First-principles data

neptunium rhodium gallium silicide (NpRh2GaSi) (space group P4/nmm, no. 129) by r2SCAN meta-GGA → calculated density 10.37 g/cm^3, E_compound − E_competing phases -26 meV per atom, cohesive energy 5.48 eV/atom, electronic density of states at the Fermi level N(EF) 0.62 per eV per atom
Zn2STe (space group P-4m2) by LAK → volume per atom 25.0 Å³ per atom
cerium platinum antimonide (CePt5Sb) (space group R-3m, no. 166) by r2SCAN meta-GGA → maximum local magnetic moment 0.80 Bohr magnetons, magnetization 0.00 T, abs((N_↑ − N_↓)/(N_↑ + N_↓)) at EF 0.0 %
Ti-Ag-Al compound TiAgAl2 (space group P-6m2, no. 187) by GGA-PBE → mean density of states in a window of roughly ±0.2 eV centred on EF 0.463 states/eV per atom, average Fermi velocity 3.943 10⁵ m/s
B2 potassium iodide by r2SCAN meta-GGA → volume per atom 39.6 Å³ per atom; vs expt.: KI (Fm-3m): volume = 43.78 Å³/atom (diffraction)
InI (space group P4/nmm) by r²SCAN+rVV10 → calculated density 5.50 g/cm^3, E_compound − E_competing phases 58 meV per atom, cohesive energy 2.51 eV/atom; vs expt.: InI (Cmcm): cohesive energy = 2.35 eV per atom; InI (phase not stated): density = 5.32 g/cm³ (orthorhombic)
H2LaNa3O2 (space group R-3m, no. 166) by r2SCAN meta-GGA → volume per atom 15.6 Å³ per atom
3R beta-cuprous thiocyanate (space group R3m, no. 160) by HSE06, on the structure from r²SCAN, of the electrons alone, at long wavelengths → HSE06-calculated refractive-index anisotropy Δn 0.463, HSE06 refractive index 2.006
potassium manganese phosphide (K2MnP2) (space group Ibam, no. 72) by r2SCAN meta-GGA → heat of formation -0.52 eV/atom
alpha-elemental tin (space group Fd-3m, no. 227) by DFT-LDA (remark: doubtful) → mean density of states in a window of roughly ±0.2 eV centred on EF 0.029 states/eV per atom
ordered VI0.5Br1.5 (space group Pc, no. 7) by r2SCAN meta-GGA → ferromagnetic stabilization energy relative to the lowest competing magnetic order 3 meV per magnetic atom
sodium copper chloride (NaCuCl2) (space group R-3m, no. 166), with the lattice vectors of NaCuBr2 by r²SCAN+rVV10 (remark: doubtful) → directionally averaged hole effective mass (harmonic mean) 3.319 mₑ
sodium beryllium antimonide (NaBeSb) (space group P6_3/mmc, no. 194) by r2SCAN meta-GGA → calculated density 3.68 g/cm^3; vs expt.: density = 3.71 g/cm³ (Ni2In type, directly measured density)
potassium sodium oxide (KNaO) (space group P4/nmm, no. 129) by r²SCAN+rVV10 → calculated density 2.72 g/cm^3, E_compound − E_competing phases -5 meV per atom, cohesive energy 2.94 eV/atom
Ni3Ag3Sn2 (space group Pm) by PET-OMat-S (machine-learned potential) → lowest zone-center optical phonon frequency (negative if imaginary) 51.01 cm-1
lithium copper fluoride (Li7CuF9) (space group C2, no. 5) by r2SCAN meta-GGA → volume per atom 8.8 Å³ per atom
Bi2SbScTe6 (space group Cm, no. 8), two-dimensional crystal, 2-layer stack by PET-MAD-S 1.6+D3(BJ) (machine-learned potential) → cleaving energy 0.35 J/m²
cesium sodium palladium arsenide (CsNaPdAs2) (space group Cmcm, no. 63) by HSEsol → volume per atom 26.6 Å³ per atom
ClO3Rb (space group R3m, no. 160) by B3LYP → calculated E_gap 7.31 eV
cadmium aluminum oxide (space group I-4, no. 82) by r2SCAN meta-GGA → static k value 6.5
CGeNbV (space group P-3m1, no. 164) by r2SCAN meta-GGA → volume per atom 13.1 Å³ per atom
rubidium lutetium bromide (Rb3LuBr6) (space group P2_1/c, no. 14) by r²SCAN+rVV10 → heat of formation -2.05 eV/atom
zinc nickel manganese oxide (Zn2Ni3MnO8) (space group R-3m, no. 166) by r2SCAN meta-GGA → calculated E_gap 0.00 eV
rubidium tin oxide (Rb2Sn2O3) (space group Pm-3m, no. 221) by r²SCAN+rVV10 → calculated density 4.77 g/cm^3, E_compound − E_competing phases 14 meV per atom, cohesive energy 4.05 eV/atom
Cu(IO3)2 (space group P21/m) by GGA-PBEsol → maximum hopping amplitude t_max of the frontier d bands 0.017 eV, variation in orbital energy among the frontier d orbitals 0.00 eV, frontier d-band width 0.30 eV, effective lattice dimensionality set by the strong intersite hopping amplitudes 3
radium thorium bromide (RaThBr6) (space group Cmme, no. 67) by r²SCAN+rVV10 → heat of formation -2.14 eV/atom
indium(II) telluride (space group Fm-3m, no. 225) by PBEsol, quasi-harmonic to first order → direction-averaged linear CTE at 300 K from PBEsol 20.1 ×10⁻⁶ K⁻¹, thermodynamic Gruneisen parameter γth from PBEsol at T = 300 K 2.01, (∂P/∂T)_V at 300 K from PBEsol 2.84 MPa/K
scandium yttrium nitride (ScYN2) (space group P4/nmm, no. 129) by GGA-PBEsol → elastic stiffness coefficient c44 138.1 GPa, ν_VRH 0.197, polycrystalline longitudinal sound velocity 8.393 km/s, aggregate shear-wave velocity VS 5.154 km/s, elastic Debye temperature θD 723.1 K
platinum thallium phosphide (Pt5TlP) (space group P4/mmm, no. 123), (001)-oriented surface by RPBE → DFT (RPBE) adsorption energy for H* -0.38 eV
B2Nb4SSn (space group P-6m2, no. 187) by r²SCAN, at 300 K with vibrations → vibrationally corrected r²SCAN volume at 300 K 15.47 Å³ per atom
rhenium oxide (Re3O8) (space group P2/m, no. 10), ISPIN = 1 by GGA-PBE → calculated E_gap 0.00 eV
beta-chromium orthophosphate (space group Cmcm, no. 63), double counting: following, kelvin: 600 by PBEsol+DMFT at 600 K → minimum of the magnetic-ion character at the VBM and at the CBM (DMFT, 0 if gapless or if the gap is set by a wide band) 78 %, mean long-time local moment on chromium in dynamical mean-field theory 3.0 Bohr magnetons